First-principles data

## orthorhombic BaGaPt₃Si in Cmcm
r2SCAN results
minimum Pt–Si interatomic distance: 2.32 Å
minimum Pt–Ga interatomic distance: 2.47 Å
minimum Ba–Pt interatomic distance: 2.92 Å

## Sr3Se2S in P-3m1, at 300 K
r²SCAN+rVV10 results
frequency at which the normalised accumulated lattice thermal conductivity for 100 nm crystallites reaches 50%: 79 cm-1
frequency at which the normalised accumulated lattice thermal conductivity for 100 nm crystallites reaches 90%: 125 cm-1

## cubic perovskite O₃RbU
r²SCAN+U results
net magnetization: 0.00 μB per atom

## AlB2-type Si₂Y, ε_[11̄00] = +1.2%, uniaxial
SevenNet-0 (machine-learned potential) results
wavenumber of the lowest-lying optical phonon at the Brillouin zone centre (negative if imaginary): -53.57 cm-1

## rock-salt HLi
r2SCAN results
one-dimensional r.m.s. amplitude of vibration of lithium atoms at 298 K: 0.117 Å
one-dimensional r.m.s. amplitude of vibration of hydrogen atoms at 298 K: 0.149 Å

## triclinic BeMgNaScSe₅Zn in P1
a hybrid's calculation of manganese's light (HSE06 ΔSCF on r²SCAN+U's structure, scaled to measurement) results
Mn²⁺ emission energy: 1.83 eV

## tetragonal AsCa₄P₂ in I4̄2d
r2SCAN results
volume-normalized absorption cross section of a small nanosphere in water (400–700 nm): 2.7 μm²/μm³
volume-normalized absorption cross section of a small nanosphere in water (700–1350 nm): 16 μm²/μm³

## HgB4O7 in Pmn21
r2SCAN results
bulk modulus B0: 144 GPa

## orthorhombic Al₃Ba₂Ge in Pmm2
r2SCAN results
density of states at the Fermi level: 0.49 per eV per atom

## I-42d ZnSiAs2(100) on F-43m GaP(100), fit 2
r²SCAN+rVV10 results
minimum film–substrate interatomic distance: 2.30 Å
interface dipole: -0.40 eV

## SrCrGe in P4/nmm
SevenNet-0 (machine-learned potential) results
remark: not the ground state
bulk modulus B0: 16 GPa

## rhombohedral Co₃Cu in R3̄m
r2SCAN results
real part ε1 of the complex permittivity for 633 nm light: -10
imaginary relative permittivity (2nk) at 633 nm: 20

## MoSnS2Te2 in C2
PBEsol results
remark: doubtful: it relaxed to a cell whose proportions differ from the given one's by over 8%
wavenumber of the lowest-lying optical phonon at the Brillouin zone centre (negative if imaginary): 19.64 cm-1
mean high-frequency relative permittivity: 11.76
directionally averaged long-wavelength refractive index: 3.430

## tetragonal Al₂SiZr in I4̄m2
r2SCAN results
reflectance at 450 nm: 54 %
reflectance at 550 nm: 53 %
reflectance at 633 nm: 55 %
reflectance at 650 nm: 54 %

## triclinic BO₃Sm, T = 300 K
r2SCAN results
frequency at which the normalised accumulated lattice thermal conductivity for 100 nm crystallites reaches 50%: 68 cm-1
frequency at which the normalised accumulated lattice thermal conductivity for 100 nm crystallites reaches 90%: 192 cm-1

## Mg6NiCu5 in Immm
r2SCAN results
Ni 3d partial density of states at the Fermi level per eV per Ni atom: 0.58
Cu 3d partial density of states at the Fermi level per eV per Cu atom: 0.059

## monoclinic Pd₂Pt₃V in P2₁/m
r2SCAN results
volume dependence of the magnetic moment, ∂ln m/∂ln V: 3.18
hydrostatic bulk modulus: 227 GPa

## orthorhombic Ba₂FeS₅Sb in Pnma, T = 600 K
r²SCAN+rVV10 results
frequency at which the normalised accumulated lattice thermal conductivity for 100 nm crystallites reaches 50%: 34 cm-1
frequency at which the normalised accumulated lattice thermal conductivity for 100 nm crystallites reaches 90%: 75 cm-1

## rhombohedral Mg₄SSe₃ in R3m
MACE-MPA-0 (machine-learned potential) results
heat of formation: -1.29 eV atom⁻¹

## BaPd2As in I41/amd
r²SCAN+rVV10 results
Ba 5d partial density of states at the Fermi level per eV per Ba atom: 0.13
Pd 4d partial density of states at the Fermi level per eV per Pd atom: 0.22
As 4s partial density of states at the Fermi level per eV per As atom: 0.006
As 4p partial density of states at the Fermi level per eV per As atom: 0.43

## monoclinic BaCrF₇Mg in P2₁/c
r²SCAN+U and HSE06 results
largest ωLO among the polar modes: 639 cm-1

## P6₃/mmc Mg(101̄0)/P3̄m1 ZrTe₂(0001) interface
r²SCAN+rVV10 results
ideal work of separation (W_sep): 0.779 J/m²
shortest distance across the interface: 2.77 Å
contact potential difference (CPD): -1.29 eV

## amorphous Sn₀.₇₆In₀.₂₄O₁.₈₈
r²SCAN+rVV10 results
remark: a learned potential made the glass; this method failed its lab check; its conductivities tend to be low
AF thermal conductivity at 600 K: 0.965 W/m·K

## monoclinic Ag₂Au₆Mn in C2/m, biaxially strained by -2.4% in the (100) plane
LDA results
remark: doubtful
degree of spin polarisation around EF: -3.17 %

## La10Ge3Sb3 in P-62m
r2SCAN results
electron count per formula unit in the interstitial region: 0.12

## Ti8NiAu3 in P4/mmm
r2SCAN results
bare plasma frequency ωpl: 2.85 eV
square root of the mean-square Fermi velocity: 3.25 ×10⁵ m/s
ρ0 × λ: 21.9 ×10⁻¹⁶ Ω m²
ωp,min: 2.60 eV
largest principal plasma frequency: 2.98 eV
product of bulk resistivity and mean free path (ρ0λ) along the optimal axis: 19.9 ×10⁻¹⁶ Ω m²

## orthorhombic GeMg₂Rh₂ in Immm
r2SCAN results
hyperbolic spectral bandwidth Δ(ħω): 0.00 eV
average imaginary part of the interband relative permittivity (800–2500 nm): 12

## orthorhombic La₃Ni₆Zn₅ in Immm
r2SCAN results
atomic volume: 16.9 Å³ per atom

## orthorhombic GeO₄Zr in Cmmm
PBEsol results
bulk modulus B0: 218 GPa
experiment: GeO4Zr (I41/a): bulk modulus = 238 GPa (high-pressure angle-dispersive powder X-ray diffraction)

## tetragonal NbPd₂Ti₃ in P4/mmm
r2SCAN results
colour parameter L*: 78
CIELAB red-green coordinate a*: 5
CIE b*: 6
chroma C*: 7

## orthorhombic AlEuH₅ in P2₁2₁2₁
r2SCAN results
Eu-site Vzz: -2.64 ×10²¹ V/m²
europium electric field gradient (EFG) asymmetry parameter: 0.34
magnitude of the Eu quadrupole coupling constant: 57.6 MHz
highest pure quadrupole resonance frequency of europium: 16.9 MHz
Al-site Vzz: -1.95 ×10²¹ V/m²
aluminum electric field gradient (EFG) asymmetry parameter: 0.46

## tetragonal Cu₃O₄Sr in P4/mmm
r2SCAN results
Pugh ratio (K/G): 2.15
longitudinal speed of sound: 5.48 km/s
transverse sound velocity: 2.94 km/s
mean sound speed: 3.28 km/s
θ_Debye: 413 K
lower limit of lattice thermal conductivity: 1.1 W/m·K